First-principles data

Within r²SCAN, Ga₃Au₂Y₃ [Cmcm] is found to have an imaginary part of the interband dielectric function at 3 eV of 10 and an imaginary part of the interband dielectric function at 5 eV of 8.8. The neutral point defect V(Ge) (site 1 of 7) in Sn₂Ge₇C₃ [Cm] (48-atom host supercell) was studied in r2SCAN+SOC, where its density of states within about 0.4 eV of the Fermi energy equals 0.156 states/eV per atom. Within r²SCAN, ZnAu₂Sr₂ [Immm] is found to have an unscreened plasma frequency of 4.23 eV, an rms band velocity at the Fermi level of 7.15 ×10⁵ m/s, an electrical resistivity times electron MFP of 20.7 ×10⁻¹⁶ Ω m², a lowest plasma frequency ωp of 3.60 eV, a largest principal plasma frequency of 4.54 eV and a product of resistivity and electron mean free path along the most favourable axis of 18.7 ×10⁻¹⁶ Ω m². Within r²SCAN, Rh₃LaSiB [Cmcm] is found to have a n(La 5d) per atom summed over filled states of 1.9, a La 5d-band center vs. EF (occupied states) of -2.80 eV, a n(La 4f) per atom summed over filled states of 0.2, a La 4f-band center vs. EF (occupied states) of -1.87 eV, a n(Rh 4d) per atom summed over filled states of 8.3 and a Rh 4d-band center vs. EF (occupied states) of -3.02 eV. Within r2SCAN shifted to the HSE06 gap, CrSr₂O₅ [C2/m] is found to have a calculated energy difference ΔE (absorption onset minus band gap) of 0.04 eV, a direct absorption edge (α = 10 μm⁻¹) of 2.85 eV, an optical absorption coefficient for vertical transitions at a wavelength of 589 nm of 0.00 per μm and an ideal solar conversion efficiency of a 0.5 micron thick PV cell without phonon-assisted absorption of 18.1 %. Within r²SCAN, demicheleite-(I) (BiSI) [Pnma] is found to have a calculated bandgap energy of 2.16 eV. Experimentally, it has a band gap of 1.59 eV. Within r²SCAN, a (112)-oriented In₂PdSr surface [Cmcm] is found to have a surface energy σ of 0.78 J/m^2. Within r²SCAN, CuIrWTi [Pm] is found to have a crystallographic density Dx of 13.97 g/cm3, an average nearest-neighbor distance ⟨dNN⟩ of 2.614 angstrom, a unit-cell edge length a of 5.759 angstrom, a b lattice parameter of 3.402 angstrom, a unit cell dimension c of 5.916 angstrom and a β (conventional cell) of 90.45 deg. Ni4Rh7Ir [P-1] was studied in r²SCAN, where its n(Ni 3d) per atom summed over filled states equals 8.7, its Ni 3d-band center vs. EF (occupied states) equals -2.12 eV, its n(Rh 4d) per atom summed over filled states equals 8.2, its Rh 4d-band center vs. EF (occupied states) equals -3.09 eV, its n(Ir 5d) per atom summed over filled states equals 7.8 and its Ir 5d-band center vs. EF (occupied states) equals -3.65 eV. Fe₇As₆O₂₄ [P1̄] was studied in r2SCAN+U, where its B/G ratio equals 2.18, its longitudinal wave velocity equals 6.07 km s⁻¹, its transverse elastic wave velocity vt equals 3.24 km s⁻¹, its average sound speed v_avg equals 3.62 km s⁻¹, its Debye temperature (ΘD) equals 467 K and its minimum lattice contribution to the thermal conductivity equals 1.3 W/(m·K). Within r2SCAN+rVV10, TaAc₂NaS₆ [R3̄] is found to have a mean Bader basin volume V_Bader of Na of 7.8 Å3, a mean Bader basin volume V_Bader of Ac of 25.5 Å3, a mean Bader basin volume V_Bader of Ta of 11.4 Å3 and a mean Bader basin volume V_Bader of S of 27.9 Å3. Within r²SCAN, Cr₉Sr₆O₂S₂₂ [R3̄] is found to have a formation energy from the elements of -1.43 eV per atom. CdNa₆I₈ [Fm3̄m] was studied in r2SCAN+rVV10, where its hull distance equals 7 meV per atom, its E_coh equals 2.63 eV per atom, its crystallographic density Dx equals 4.10 g/cm3 and its spin-orbit-corrected formation energy per atom equals -1.298 eV per atom. CrVO4-type TlPO₄ was studied in r²SCAN, where its average phonon frequency of the Tl atoms equals 106 1/cm, its average phonon frequency of the P atoms equals 623 1/cm and its average phonon frequency of the O atoms equals 486 1/cm. TlSb₃F₁₈ [P3̄] was studied in r2SCAN+rVV10 shifted to the HSE06 gap, where its direct absorption edge (α = 1 μm⁻¹) equals 5.16 eV, its calculated energy difference ΔE (absorption onset minus band gap) equals 0.23 eV, its direct absorption edge (α = 10 μm⁻¹) equals 5.67 eV, its optical absorption coefficient for vertical transitions at a wavelength of 589 nm equals 0.00 per μm and its ideal solar conversion efficiency of a 0.5 micron thick PV cell without phonon-assisted absorption equals 0.0 %. Within r²SCAN, YNi4Ga [Cmmm] is found to have a magnetization M of 0.00 μB per atom. Within r²SCAN, a random substitutional alloy of AlRhO₃ [R3̄c] is found to have an average aluminum–oxygen nearest-neighbour (NN) separation of 1.94 angstrom and an average rhodium–oxygen nearest-neighbour (NN) separation of 2.04 angstrom. Within HSE, GeSi₇O₁₆ [P3₁21] is found to have a high-frequency dielectric constant of 2.40, an index of refraction of 1.55, a refractive index anisotropy (Δn) of 0.009, a normal-incidence reflectivity from ε∞ of 0.046 and an electronic polarizability of 23.2 Å³ per formula unit. Mg₂Ca₃ [P4/mbm] was studied in r²SCAN, where its bulk modulus B0 equals 24 GPa. Within r²SCAN, AuCe₂P₂O [P1̄] is found to have a hull distance of 0.0 meV per atom, an E_coh of 5.39 eV per atom, a crystallographic density Dx of 7.51 g/cm3 and a spin-orbit-corrected formation energy per atom of -1.900 eV per atom. SrAuZn2Sn [Imm2] was studied in r²SCAN, where its principal EFG component Vzz at the Sr site equals 4.10 ×10²¹ V/m², its Sr-site field-gradient asymmetry parameter equals 0.07, its magnitude of the Sr quadrupole coupling constant equals 30.2 MHz, its max. NQR freq. (Sr) equals 5.03 MHz, its principal EFG component Vzz at the Sn site equals -8.11 ×10²¹ V/m² and its Sn-site field-gradient asymmetry parameter equals 0.89. SnScLa [P4/nmm] was studied in r²SCAN, where its reflectivity for light of wavelength 450 nm equals 45 %, its reflectivity for light of wavelength 550 nm equals 48 %, its reflectivity for light of wavelength 633 nm equals 46 % and its reflectivity for light of wavelength 650 nm equals 46 %. Within r²SCAN, a (001)-oriented Cu₅PdLa₂ surface [Cmcm] is found to have a surface energy σ of 1.08 J/m^2. Within r²SCAN, CuPd₉Sb₂ [P4/mmm] is found to have a mean Bader basin volume V_Bader of Pd of 15.7 Å3, a mean Bader basin volume V_Bader of Cu of 11.8 Å3 and a mean Bader basin volume V_Bader of Sb of 16.8 Å3. Within PBEsol+DMFT, Sc2NiGa2 [Amm2] is found to have a maximum long-time d-shell magnetic moment in the paramagnetic phase of 0.041 μ_B, a largest instantaneous d-shell magnetic moment of 1.014 μ_B and an effective mass enhancement of 1.059. Within r2SCAN+rVV10, the cubic LaAlO₃(110) (distorted by relaxation)/bcc W(110) interface (remark: an idealized interface; this method failed its lab check) is found to have an inverse interfacial capacitance density in the static limit of 0.4 m²/F and an EOT increase with ions allowed to relax of 0.1 angstrom. Zn₂Ba₂Sb₃ [C2/m] was studied in r2SCAN+rVV10, where its elastic tensor component C11 equals 77.6 GPa, its elastic tensor component C12 equals 21.3 GPa, its elastic tensor component C13 equals 23.2 GPa, its elastic tensor component C22 equals 77.6 GPa, its elastic tensor component C23 equals 31.4 GPa and its elastic tensor component C33 equals 69.1 GPa. BeZn3S4 [P-43m] (+1.6% uniaxial strain along [001]) was studied in PET-OMat-S (machine-learned potential), where its strain-induced change in total energy equals 1.122 meV per atom and its stress along the uniaxial loading direction (positive for tension) equals 1.178 GPa. Within r²SCAN, VAm₆O₁₂ [R3̄] is found to have a principal EFG component Vzz at the V site of 2.71 ×10²¹ V/m², a V-site field-gradient asymmetry parameter of 0.00, a magnitude of the V quadrupole coupling constant of 3.41 MHz and a max. NQR freq. (V) of 0.731 MHz. Sr2BiSnO6 [P21/c] was studied in r²SCAN, where its formation energy from the elements equals -2.20 eV per atom. Within r2SCAN+U, FeCaTeO₆ [P312] is found to have a B/G ratio of 2.08, a longitudinal wave velocity of 6.12 km s⁻¹, a transverse elastic wave velocity vt of 3.31 km s⁻¹, an average sound speed v_avg of 3.70 km s⁻¹, a Debye temperature (ΘD) of 472 K and a minimum lattice contribution to the thermal conductivity of 1.3 W/(m·K). Within r²SCAN, IrSrO₄ [Cmc2₁] is found to have an average Sr Bader charge of 1.67 e, an average Ir Bader charge of 2.29 e and an average O Bader charge of -0.99 e.